Reported measurements

## MgAg (CsCl type, Pm-3m, 2 atoms per cell, 298 K)
Experimental results
unit-cell volume: 36.26 Å³

## Pd5GaP (tetragonal, P4/mmm, Z = 1)
Experimental results
unit-cell volume: 100.9 Å³

## EuRhGe3 (tetragonal BaNiSn3-type, I4mm, Z = 2, powder XRD)
Experimental results
unit-cell volume: 195.5 Å³

## RhS2 (Pa-3, Z = 4, diffraction)
Experimental results
unit-cell volume: 174.2 Å³

## MnCl2 (CdCl2 type (C19), R-3m, hexagonal axes, 9 atoms per cell, 298 K, X-ray powder diffraction)
Experimental results
unit-cell volume: 209 Å³

## SrAg2Ge2 (ThCr2Si2 type, I4/mmm, Z = 2)
Experimental results
unit-cell volume: 214.9 Å³

## V3S4 (P63/m, 14 atoms per cell, 170 K, diffraction)
Experimental results
unit-cell volume: 236.7 Å³

## Ni2B (CuAl2 type, I4/mcm, Z = 4)
Experimental results
unit-cell volume: 105.9 Å³

## Na4Si23 (Pm-3n, Z = 2, diffraction)
Experimental results
unit-cell volume: 1058 Å³

## PtSe2 (P-3m1, 3 atoms per cell, diffraction)
Experimental results
unit-cell volume: 60.55 Å³

## ZnH2C4S6N4 (Pbcn, Z = 4, 293 K, diffraction)
Experimental results
unit-cell volume: 1130 Å³

## FeTiO3 (ilmenite, R-3, hexagonal axes, Z = 6)
Experimental results
unit-cell volume: 315.7 Å³